DFT results

Q: What does r2SCAN give for trigonal HfV2SiC4 [P3m1, No. 156] (remark: without LO-TO splitting)?
A: The highest Γ-point phonon frequency is 710 1/cm.

Task: estimate the PBEsol result for CsKS [R-3m] (on the lattice of CsRbS) (remark: without LO-TO splitting).
Answer: highest Γ-point phonon frequency 170 1/cm

Q: What does PET-OMat-S (machine-learned potential) give for orthorhombic Zn7S3Te4 [Imm2, No. 44] (sheared by +4.5% between the [001] and [100] axes) (remark: without LO-TO splitting)?
A: The highest Γ-point phonon frequency is 306 1/cm.

Task: estimate the r2SCAN result for rhombohedral PdCuO2 [R-3m, No. 166] (remark: without LO-TO splitting).
Answer: highest Γ-point phonon frequency 600 1/cm

Q: What does PBEsol give for BaO [F-43m] (remark: without LO-TO splitting)?
A: The highest Γ-point phonon frequency is 269 1/cm.
In the lab, BaO (Fm-3m) shows a highest zone-centre phonon of 146 cm⁻¹ (infrared TO mode).

Q: What does vdW-DF give for tetragonal TaNi [P4/nmm, No. 129] (remark: without LO-TO splitting)?
A: The highest Γ-point phonon frequency is 222 1/cm.

Task: estimate the r2SCAN result for tetragonal ordered BeTe0.5S0.5 [I-42d, No. 122] (remark: without LO-TO splitting).
Answer: highest Γ-point phonon frequency 590 1/cm

Q: What does r2SCAN give for double perovskite Sr2ZnMoO6 [I4/m, No. 87] (remark: without LO-TO splitting)?
A: The highest Γ-point phonon frequency is 813 1/cm.